crystal  space group  system  theory  remark  result  measured
MgSc2SeSTe2  P1  on the lattice of MgIn2SeSTe2  r2SCAN+SOC  -  calculated smallest direct gap 1.859 eV  -
Hg3MgS2Se2  Fmm2, orthorhombic  keeping the MgCd3S2Se2 lattice  revPBE0  -  calculated smallest direct gap 1.726 eV  -
KLa2NbO6  R3  -  DD-PBE0  -  calculated smallest direct gap 5.988 eV; median energy of the optical transitions 10.42 eV  -
Zr2S3Se  C2/m, monoclinic  -  rVV10  -  calculated smallest direct gap 0.749 eV  -
AuIrO2 (gold iridium oxide)  P63/mmc, hexagonal  -  N12  -  calculated smallest direct gap 1.252 eV  -
PbCd4STe4  R3m, rhombohedral  -  AM05+U  -  calculated smallest direct gap 0.422 eV  -
PbBi2S4 (lead bismuth sulfide)  R-3m, rhombohedral  -  B3LYP  -  calculated smallest direct gap 1.833 eV  -
YMg2SbO6  R-3, rhombohedral  keeping the Mg2BiSbO6 lattice  r2SCAN+D3(BJ)  -  calculated smallest direct gap 4.447 eV  -
Cs2TeCl4Br2  I4/mmm, tetragonal  -  HISS  -  calculated smallest direct gap 3.632 eV; hole mass (harmonic mean over directions) 1.391 m_e; shear modulus (Hill average) 5.07 GPa; Young's modulus (Hill average) 12.75 GPa; elastic constant C11 16.56 GPa; elastic constant C12 4.58 GPa  -
YInF6 (yttrium indium fluoride)  Fm-3m, cubic  -  HSE  -  calculated smallest direct gap 8.246 eV  -
Ba3Al2MoO9  P-3m1  at 4 GPa  B3LYP+SOC  -  calculated smallest direct gap 3.528 eV  -
B-Ta2O5  C2/c  +2.25% uniaxial strain along [100]  HSE  -  calculated smallest direct gap 4.690 eV; energy relative to the unstrained cell 4.928 meV/atom; uniaxial stress, positive in tension 6.017 GPa  unstrained Ta2O5 (Amm2): band gap = 4.0 eV (powder, diffuse reflectance)
CuHg2AlTe4 (copper mercury aluminum telluride)  Pmn21, orthorhombic  uniaxial [100] strain of -3%, laterally clamped  GW (G0W0@HSE06)  -  calculated smallest direct gap 0.926 eV; median energy of the optical transitions 4.286 eV  -
K2CuIrH6 (potassium copper iridium hydride)  P-3m1, trigonal  ε_biax = -0.5% in the (0001) plane  HSE  -  calculated smallest direct gap 3.245 eV; energy relative to the unstrained cell 0.111 meV/atom; mean in-plane stress, positive in tension -0.273 GPa  -
NaBeSb  P63/mmc  -  BEEF-vdW  -  calculated smallest direct gap 1.631 eV  -
Tl2SnPbSe3  Cm  on the lattice of Tl2SnPbS3  HSE  doubtful  calculated smallest direct gap 0.912 eV  -
ditin trioxide (Sn2O3)  R-3, rhombohedral  (0001) in-plane biaxial strain of +2.4%, no out-of-plane cell relaxation  HSE  -  calculated smallest direct gap 3.370 eV  -
InB4PSb4  I-4, tetragonal  -  HSE  -  calculated smallest direct gap 1.731 eV  -
Sr3SnHf2O9 (strontium tin hafnium oxide)  P4/mmm, tetragonal  P = 1.5 GPa  GGA-PBEsol  -  calculated smallest direct gap 3.458 eV  -
K2PbSe2O8  R-3m  -  DD-RSH-CAM  -  calculated smallest direct gap 7.575 eV  -
YK2O6I  Fm-3m, cubic  -  DD-r2SCANH+SOC  -  calculated smallest direct gap 5.898 eV  -
C9H14Br6N2O4  P21  on the lattice of C9H14Cl6N2O4  HSE06+D3(BJ)  -  calculated smallest direct gap 4.298 eV  -
Ga2AlIn2P4As  Cm, monoclinic  uniaxially strained by -2.4% along [100]  HSE  -  calculated smallest direct gap 2.005 eV; energy relative to the unstrained cell 5.307 meV/atom; uniaxial stress, positive in tension -3.110 GPa  -
Po2Bi2S  -  atomically thin sheet, parallel-stacked bilayer, Po on top of Po  HSE12  -  calculated smallest direct gap 1.237 eV  -
Pb3STe2  P-3m1, trigonal  -  GGA-PBEsol  -  calculated smallest direct gap 0.517 eV  -
Zr3TiO8 (zirconium titanium oxide)  Pmm2, orthorhombic  -  r²SCAN  -  calculated smallest direct gap 3.182 eV  -
wurtzite cadmium(II) selenide  -  [1-100], [0001] shear strain component = +3.38%  mBEEF  -  calculated smallest direct gap 1.222 eV  unstrained CdSe (hexagonal, P63mc): band gap = 1.75 eV (293 K)
chalcopyrite silver aluminium telluride  -  ε_biax = +0.8% in the (110) plane  HISS+SOC  -  calculated smallest direct gap 2.202 eV  unstrained AgAlTe2 (chalcopyrite, I-42d): band gap = 2.2 eV
AgIrS2  P-3m1  on the lattice of NaIrS2  GGA-PBEsol  -  calculated smallest direct gap 0.491 eV  -
MgCdO2  R-3m  +1% biaxial strain in the (0001) plane  DD-PBE0  -  calculated smallest direct gap 3.681 eV  -
AlGaB2Sb4  Pmm2, orthorhombic  ε_biax = +3% in the (001) plane  HSE  -  calculated smallest direct gap 0.466 eV; energy relative to the unstrained cell 17.34 meV/atom; mean in-plane stress, positive in tension 3.763 GPa  -
Mg3CdO4  R-3m  on the lattice of Mg3ZnO4  DFT-LDA  -  calculated smallest direct gap 3.058 eV  -